Simulation summary

O6PbSrTi2 in Pmm2, N substitutional on O (N_{O}) (site 2 of 4), 8.33% N by HSEsol (remark: doubtful) -> calculated largest eigenvalue gap in the neighborhood of the Fermi level 1.242 eV; vs measured: Pb0.5Sr0.5TiO3 (alloy): optical gap 3.55 eV (film)
Cl2I2Ta in Immm by HSE06@PBE -> calculated largest eigenvalue gap in the neighborhood of the Fermi level 1.900 eV, calculated energy separation between the highest filled and lowest empty states 1.900 eV
Bi2Sb2SeTe5 in P1 by HSE -> calculated largest eigenvalue gap in the neighborhood of the Fermi level 0.663 eV, calculated energy separation between the highest filled and lowest empty states 0.663 eV
In5AlAs6 in Cm, P substituting for As (site 5 of 6), 1 in 18 by revPBE+D3 -> calculated largest eigenvalue gap in the neighborhood of the Fermi level 0.286 eV, calculated energy separation between the highest filled and lowest empty states 0.286 eV
β-CSi, neutral He interstitial (He_{i}), 54-atom cell by HSE06@PBE -> calculated largest eigenvalue gap in the neighborhood of the Fermi level 2.427 eV, calculated energy separation between the highest filled and lowest empty states 2.427 eV; vs measured: undoped CSi (3C, F-43m): band gap 2.2 eV (bulk)
Bi2InSbS2Te4, neutral Bi-on-Te antisite (site 4 of 4) in a sheet, 20-atom cell by GGA-PBEsol -> calculated largest eigenvalue gap in the neighborhood of the Fermi level 0.468 eV, calculated energy separation between the highest filled and lowest empty states 0.000 eV
SSeW in P3m1, neutral Se-on-S antisite defect (Se_{S}) (site 3 of 4), 36-atom cell by HSE06@PBE -> calculated largest eigenvalue gap in the neighborhood of the Fermi level 1.118 eV, calculated energy separation between the highest filled and lowest empty states 1.118 eV; vs measured: SSeW (P3m1): optical gap 1.9 eV (film, 1 layer, 0 K, photoluminescence)
GeN2OSi in Cm, neutral O monovacancy (V_{O}) (next to 2 Si), 30-atom cell by PBE+D3(BJ) -> calculated largest eigenvalue gap in the neighborhood of the Fermi level 3.398 eV, calculated energy separation between the highest filled and lowest empty states 3.398 eV
In4Se3S in P3m1, neutral S vacancy, 32-atom cell by HSE06@PBE -> calculated largest eigenvalue gap in the neighborhood of the Fermi level 0.814 eV, calculated energy separation between the highest filled and lowest empty states 0.814 eV
GeIn2O7Si in Cm, neutral O monovacancy (V_{O}) (site 4 of 5), 33-atom cell by r²SCAN -> calculated largest eigenvalue gap in the neighborhood of the Fermi level 2.035 eV, calculated energy separation between the highest filled and lowest empty states 2.035 eV
S2W in P63/mmc, I substitutional on S (I_{S}), 1 in 16 by GGA-PBEsol -> calculated largest eigenvalue gap in the neighborhood of the Fermi level 0.504 eV, calculated energy separation between the highest filled and lowest empty states 0.000 eV; vs measured: undoped S2W (layer-type, P63/mmc): band gap 1.35 eV
InGa2Al3N6 in P3m1 by PBEsol0 -> calculated largest eigenvalue gap in the neighborhood of the Fermi level 3.112 eV, calculated energy separation between the highest filled and lowest empty states 3.112 eV
Mg4O5Zn in I4/m, neutral Mg monovacancy (V_{Mg}), 40-atom cell by GGA-PBEsol (remark: doubtful: the moment doesn't fit the electron count, so bands are partly filled on this k-mesh) -> calculated largest eigenvalue gap in the neighborhood of the Fermi level 3.473 eV, calculated energy separation between the highest filled and lowest empty states 0.000 eV
rhombohedral Sb2Te3 in R-3m, Mg substitutional on Sb (Mg_{Sb}), 1 in 14 by PBEsol+D3(BJ) -> calculated largest eigenvalue gap in the neighborhood of the Fermi level 0.404 eV, calculated energy separation between the highest filled and lowest empty states 0.000 eV; vs measured: undoped Sb2Te3 (R-3m): band gap 0.28 eV
Al3AsGaPSb2 in Pm, Sn substitutional on Sb (Sn_{Sb}) (next to 4 Al), 1 in 8 by LDA -> calculated largest eigenvalue gap in the neighborhood of the Fermi level 0.380 eV, calculated energy separation between the highest filled and lowest empty states 0.000 eV
BrLi in I4/mmm, neutral Li monovacancy (V_{Li}), under +2% of biaxial strain in the (001) plane, 32-atom cell by LDA -> calculated largest eigenvalue gap in the neighborhood of the Fermi level 4.835 eV, calculated energy separation between the highest filled and lowest empty states 0.000 eV; vs measured: undoped BrLi (rock salt, Fm-3m): band gap 7.6 eV (mostly low-temperature values)